DFT results

HSE06 run on Tl3AsS4 fangite finished: V/N = 30 Å^3/atom [measured: volume 27.39 Å³/atom (diffraction)]
r²SCAN+rVV10 run on LiMg2Hf3Ir6 in Immm finished: V/N = 16 Å^3/atom
PBEsol+SOC run on MoSi2-type Au2Al, -1% equibiaxial strain in (001) finished: V/N = 16 Å^3/atom
r²SCAN run on Cu2ZnSnSe3S in Cm finished: V/N = 22 Å^3/atom
r²SCAN run on Cs(UO2)2(C2O4)2(OH)·H2O in P21/m finished: V/N = 15 Å^3/atom
r²SCAN run on Hf2Co21B6 in Fm-3m finished: V/N = 10 Å^3/atom
r²SCAN run on Hf2Ti3Bi in Fmmm finished: V/N = 20 Å^3/atom
r²SCAN run on VW4Si3 in I4/mcm finished: V/N = 14 Å^3/atom
r²SCAN run on Hf2SnC in R3m finished: V/N = 17 Å^3/atom
r²SCAN run on BaSi2O5 in P3121 finished: V/N = 14 Å^3/atom [measured: BaSi2O5 (Pnma): volume 15.05 Å³/atom (diffraction)]
LDA run on CaMgYZn in P4mm finished: V/N = 24 Å^3/atom
r²SCAN run on Cu7S3Cl4 in P3m1 finished: V/N = 19 Å^3/atom
LDA run on CuCN in R3m (remark: doubtful: it relaxed to a cell whose proportions differ from the given one's by over 8%) finished: V/N = 13 Å^3/atom
HSE06 run on Eu in P63/mmc finished: V/N = 51 Å^3/atom [measured: Eu (Im-3m): volume 48.86 Å³/atom (diffraction)]
rVV10 run on L12 CrNi3 in Pm-3m finished: V/N = 11 Å^3/atom
r²SCAN run on MgTaIr2 in I4/mmm finished: V/N = 15 Å^3/atom
r²SCAN run on Ti5Sn in Cmmm finished: V/N = 18 Å^3/atom
r²SCAN run on CdZnS2 in Pmc21 finished: V/N = 22 Å^3/atom
PBEsol run on KNi2Te2 in Fmmm finished: V/N = 23 Å^3/atom
r²SCAN run on ScCoSb in F-43m finished: V/N = 19 Å^3/atom
r²SCAN run on La5Au in Cm finished: V/N = 35 Å^3/atom
SevenNet-0 (machine-learned potential) run on CoPt2NiSi2 in R3m, +1.5% equibiaxial strain in (0001) (remark: doubtful: it relaxed to a cell whose proportions differ from the given one's by over 8%) finished: V/N = 14 Å^3/atom
PBEsol run on TaCo2Al5 in I4/mmm finished: V/N = 13 Å^3/atom
r²SCAN run on Ti5B6 in Cmmm finished: V/N = 10 Å^3/atom